First-principles data

According to r2SCAN, monoclinic Li₂AgF₄ (C2/c) has an average volume per atom of 11 Å3/atom.
At the rev-vdW-DF2 level, orthorhombic NbW₃ (Immm) (at 6 GPa) shows an average volume per atom of 16 Å3/atom.
At the LC-ωPBE level, Mg2CdZnO4 (I-42m) shows an average volume per atom of 13 Å3/atom.
According to r2SCAN, triplite lithium copper fluorosulfate has an average volume per atom of 11 Å3/atom.
According to r2SCAN, trigonal Mo₂F (P3̄m1) has an average volume per atom of 13 Å3/atom.
At the PET-OMAD-S (machine-learned potential) level, orthorhombic Sc₈AlInBi₂N₄ (Imm2) (+2% biaxial strain in the (001) plane) shows an average volume per atom of 17 Å3/atom.
According to r2SCAN+rVV10, orthorhombic K₂Pa₂Te₅ (Cmce) has an average volume per atom of 34 Å3/atom.
At the HSE06 level, monoclinic CsK₂Au₃Br₆ (C2/m) shows an average volume per atom of 50 Å3/atom.
At the r2SCAN level, tetragonal V₂MnCoIr₂Ga₂ (P4̄m2) shows an average volume per atom of 13 Å3/atom.
According to r2SCAN, cubic V₆PdBe (Pm3̄) has an average volume per atom of 13 Å3/atom.
At the r2SCAN level, BaO2 (Pnnm) shows an average volume per atom of 18 Å3/atom. When BaO2 (I4/mmm) is measured, the volume is 16.33 Å³/atom (diffraction).
At the r2SCAN+rVV10 level, orthorhombic Fr₂PdSe₂ (Immm) shows an average volume per atom of 33 Å3/atom.
At the r2SCAN+rVV10 level, LaPtSn (P-6m2) shows an average volume per atom of 25 Å3/atom. Measurements on LaPtSn (Pnma) find a volume of 23.63 Å³/atom (diffraction).
At the r2SCAN+rVV10 level, monoclinic Sc₂SbTe₃ (Cm) shows an average volume per atom of 30 Å3/atom.
At the RPBE level, forsterite (magnesium orthosilicate) (Pnma) shows an average volume per atom of 11 Å3/atom. When it is measured, the volume is 10.37 Å³/atom (diffraction).
At the HSE06 level, rhombohedral CdHgZn₂S₄ (R3m) shows an average volume per atom of 23 Å3/atom.